DFT results

Calculations on Sc₆PdTe₂ in P6̄2m with r2SCAN meta-GGA yield a convex hull distance ΔE_hull of 7 meV per atom, an E_coh of 4.48 eV/atom, a DOS(EF) of 1.02 per eV per atom, a bare Sommerfeld coefficient of 21.69 mJ/(mol K²), a density ρ of 5.24 g/cm^3 and a formation energy E_f calculated with spin–orbit coupling (SOC) of -0.825 eV/atom.
With PBEsol+DMFT, we obtain for YTiSi in P4/nmm a γel of 9.255 mJ/(mol K²).
With r2SCAN meta-GGA, we obtain for LaZnIn in P6₃/mmc a convex hull distance ΔE_hull of 39 meV per atom, an E_coh of 3.16 eV/atom, a DOS(EF) of 0.36 per eV per atom, a bare Sommerfeld coefficient of 2.55 mJ/(mol K²) and a density ρ of 6.78 g/cm^3.
With r2SCAN meta-GGA, we obtain for Mg₂Ge₂P₃N in C2 a mean linear expansion coefficient α at 300 K of 4.389 ppm/K, a mode-averaged Grüneisen parameter at T = 300 K of 0.609, a constant-pressure heat capacity at 300 K of 166.64 J/(mol K) and an absolute entropy at 298.15 K of 182.08 J/(mol K).
With r2SCAN meta-GGA, we obtain for ordered SrCuSb₀.₅As₀.₅ in P6̄m2 a convex hull distance ΔE_hull of 21 meV per atom, an E_coh of 3.67 eV/atom, a DOS(EF) of 0.04 per eV per atom, a bare Sommerfeld coefficient of 0.24 mJ/(mol K²), a density ρ of 5.69 g/cm^3 and a formation energy E_f calculated with spin–orbit coupling (SOC) of -0.868 eV/atom.
With DFT (PBEsol), we obtain for ordered AlP₀.₄As₀.₄Sb₀.₂ in I4̄m2 a lowest ω_opt(Γ) (< 0 if imaginary) of 58.52 cm-1, a mean linear expansion coefficient α at 300 K of 2.732 ppm/K, a mode-averaged Grüneisen parameter at T = 300 K of 0.382, a constant-pressure heat capacity at 300 K of 43.48 J/(mol K) and an absolute entropy at 298.15 K of 54.32 J/(mol K).
Calculations on Zr₂NbSnS₈ in P2/m with PBEsol+DMFT yield a γel of 9.36 mJ/(mol K²).
Calculations on KClO₃ phase II with r2SCAN meta-GGA yield a vibrational entropy at 50 K of 18.0 J/(mol K), a vibrational entropy at 100 K of 52.0 J/(mol K), a vibrational entropy at 200 K of 101.0 J/(mol K), a vibrational entropy at 298 K of 136.0 J/(mol K), a vibrational entropy at 600 K of 208.5 J/(mol K) and a vibrational entropy at 1000 K of 268.0 J/(mol K). Experiment gives KClO3 (P21/m) a standard entropy of 143.1 J/(mol K) (298.15 K, evaluated compilation).
With PBEsol+DMFT, we obtain for Hf₃Pd₂Al₃ in P6̄2m (ε_[11̄00] = -3%, uniaxial) a γel of 10.848 mJ/(mol K²).
Calculations on Pd₅Cu₄Al in P4/mmm with r2SCAN meta-GGA yield a convex hull distance ΔE_hull of 33 meV per atom, an E_coh of 4.31 eV/atom, a DOS(EF) of 0.25 per eV per atom, a bare Sommerfeld coefficient of 5.8 mJ/(mol K²) and a density ρ of 10.12 g/cm^3.
With r2SCAN+rVV10, we obtain for YMnTe₃ in P2₁/m a molar heat capacity at constant volume at 50 K of 61.5 J/(mol K), a molar heat capacity at constant volume at 100 K of 100.5 J/(mol K), a molar heat capacity at constant volume at 200 K of 117.5 J/(mol K), a molar heat capacity at constant volume at 298 K of 121.5 J/(mol K), a molar heat capacity at constant volume at 600 K of 124.0 J/(mol K) and a molar heat capacity at constant volume at 1000 K of 124.5 J/(mol K).
With r2SCAN meta-GGA, we obtain for YSc2Rh in Pnma a convex hull distance ΔE_hull of 23 meV per atom, an E_coh of 4.93 eV/atom, a DOS(EF) of 0.93 per eV per atom, a bare Sommerfeld coefficient of 8.76 mJ/(mol K²) and a density ρ of 5.03 g/cm^3.
With PBEsol+DMFT, we obtain for Fe₂Zr₂CSi₂ in C2/m a γel of 8.435 mJ/(mol K²).
With r2SCAN meta-GGA, we obtain for MgZrIrPt in F4̄3m a convex hull distance ΔE_hull of 55 meV per atom, an E_coh of 5.95 eV/atom, a DOS(EF) of 0.47 per eV per atom, a bare Sommerfeld coefficient of 4.40 mJ/(mol K²), a density ρ of 12.42 g/cm^3 and a formation energy E_f calculated with spin–orbit coupling (SOC) of -0.871 eV/atom.
With r2SCAN meta-GGA, we obtain for La₃NiGa₃Sn₂ in P6̄2m a convex hull distance ΔE_hull of 121 meV per atom, an E_coh of 4.16 eV/atom, a DOS(EF) of 0.59 per eV per atom, a bare Sommerfeld coefficient of 12.51 mJ/(mol K²), a density ρ of 6.92 g/cm^3 and a formation energy E_f calculated with spin–orbit coupling (SOC) of -0.667 eV/atom.
Calculations on Y3Mg3Rh2Ir in P-62m with r2SCAN meta-GGA yield a convex hull distance ΔE_hull of 13 meV per atom, an E_coh of 4.61 eV/atom, a DOS(EF) of 0.49 per eV per atom, a bare Sommerfeld coefficient of 10.44 mJ/(mol K²), a density ρ of 6.62 g/cm^3 and a formation energy E_f calculated with spin–orbit coupling (SOC) of -0.660 eV/atom.
With r2SCAN meta-GGA, we obtain for Rh₂CoSn in I4/mmm a vibrational entropy at 50 K of 11.6 J/(mol K), a vibrational entropy at 100 K of 44.0 J/(mol K), a vibrational entropy at 200 K of 99.2 J/(mol K), a vibrational entropy at 298 K of 136.0 J/(mol K), a vibrational entropy at 600 K of 203.6 J/(mol K) and a vibrational entropy at 1000 K of 254.4 J/(mol K).
With PBEsol+DMFT, we obtain for NbAl₅ in Amm2 a γel of 5.820 mJ/(mol K²).
With r2SCAN+DMFT at 600 K with a fixed double counting, we obtain for rock-salt TiN in Fm-3m a magnetic-ion contribution to the states at the poorer edge of the DMFT gap (0 if there is no gap or a wide band sets it) of 0.00 % and an electronic heat capacity coefficient by DMFT of 2.2 mJ/(mol K²). Measurements on TiN (Fm-3m) find a Sommerfeld coefficient of 3.3 mJ/(mol K²) (B1, low-temperature specific heat).
Calculations on Sr₂CeTi₂O₇ in I4/mmm with r2SCAN+U yield a convex hull distance ΔE_hull of 27 meV per atom, a DOS(EF) of 0.21 per eV per atom, a bare Sommerfeld coefficient of 5.9 mJ/(mol K²) and a density ρ of 5.55 g/cm^3.
Calculations on TiCuSiP in P4/nmm (same cell size and shape as ZrCuSiP) with PBEsol+DMFT yield a γel of 3.068 mJ/(mol K²).
With PBEsol+DMFT, we obtain for CdRhCl6 in R-3 a γel of 25.568 mJ/(mol K²).
With r2SCAN, quasi-harmonic to first order, at constant pressure, with the electrons' part, if any, we obtain for Mg3HfNi8Ga4 in Pm-3m a Cp(300 K) from r2SCAN of 389 J/(mol K).
With r2SCAN meta-GGA, we obtain for Na2CeAu2Se4 in C2/m a convex hull distance ΔE_hull of 81 meV per atom, an E_coh of 3.64 eV/atom, a DOS(EF) of 0.64 per eV per atom, a bare Sommerfeld coefficient of 13.68 mJ/(mol K²), a density ρ of 6.80 g/cm^3 and a formation energy E_f calculated with spin–orbit coupling (SOC) of -1.072 eV/atom.